Computed values

With DFT (LDA), we obtain for ordered Zr$_{0.5}$Ti$_{0.5}$Te$_2$ (P2/m, monoclinic) an electronic DOS in a window of about ±0.2 eV centered on the Fermi energy of 0.366 states/eV per atom.

With r2SCAN with HSE06 band edges, we obtain for a S atom occupying an O lattice site in indium(III) oxide (In$_2$O$_3$) (Pbcn, orthorhombic) (on the 8d position, fractional coordinates 0.15, 0.39, 0.4) (remark: further charges may be stable) a zero-phonon transition energy for electron capture by the q = +1 defect of 1.37 eV, a reorganization energy for electron capture by the q = +1 defect of 0.72 eV, a mean phonon energy E$_{ph}$ for capture of an electron by the +1 charge state of 47 meV, a lower bound on the HR factor for electron capture at charge +1 of 15.4, a classical barrier for nonradiative electron capture in the +1 charge state of 0.14 eV and a peak emission energy E$_{em}$ for electron capture at charge +1 (if radiative) of 0.64 eV.

With DFT-r2SCAN, we obtain for MnCrAs$_2$ (P-3m1, trigonal) a lightness in the CIE L*a*b* color space of 73, an a* value of 1, a CIE 1976 b* coordinate of 3 and a C*$_{ab}$ of 3.

Calculations on Cu$_4$HfSi$_2$ (P4$_2$/mnm, tetragonal) with DFT-r2SCAN yield a theoretical band gap including spin-orbit coupling of 0.00 eV.

Calculations on IrNiFe$_2$ (I4/mmm, tetragonal) with DFT-r2SCAN yield an imaginary part of the interband dielectric function at 0.5 eV of 20, an imaginary part of the interband dielectric function at 0.75 eV of 39, an imaginary part of the interband dielectric function at 1 eV of 52, an imaginary part of the interband dielectric function at 1.25 eV of 43, an imaginary part of the interband dielectric function at 1.5 eV of 39 and an imaginary part of the interband dielectric function at 2 eV of 48.

With r2SCAN+rVV10, we obtain for CuAu-ordered copper indium telluride a pressure coefficient of the highest-frequency mode of 4.7 cm-1/GPa, a Grüneisen parameter γ$_i$ of the highest-wavenumber mode of 1.36, a minimum mode Grüneisen parameter for frequencies at or above 50 cm-1 of 1.36 and a bulk modulus of 52 GPa. When CuInTe2 (I-42d) is measured, the bulk modulus is 45.4 GPa.

With DFT-r2SCAN, we obtain for Au$_2$ScYGe$_2$ (P3m1, trigonal) an a of 4.374 Å, a unit-cell edge length c of 7.157 Å, a calculated density of 9.425 g/cm3, a mean nearest-neighbor separation of 2.705 Å, a shortest center-to-vertex distance in the Sc coordination polyhedron of 2.862 Å and a longest Sc–neighbour distance in the first coordination sphere of 3.586 Å.

Calculations on Li$_5$LaF$_8$ (I-4m2, tetragonal) with DFT-PBEsol yield a lowest zone-centre optic mode frequency (negative when imaginary) of -44.56 1/cm, an ε$_∞$ (isotropic average) of 2.266, a n$_∞$ (orientational average) of 1.505 and a birefringence Δn (n$_e$ − n$_o$) of 0.003.